Computed values

| formula | space group | functional | calculated band-gap energy [eV] | lab value |
|---|---|---|---|---|
| NaCl-type SSr | - | DFT-HSE06 | 3.4 | band gap = 4.32 eV (an indirect gap, at an unstated temperature) |
| tetragonal AlCaLaO$_{4}$ | I4mm, no. 107 | HSE06@PBE | 5.0 | - |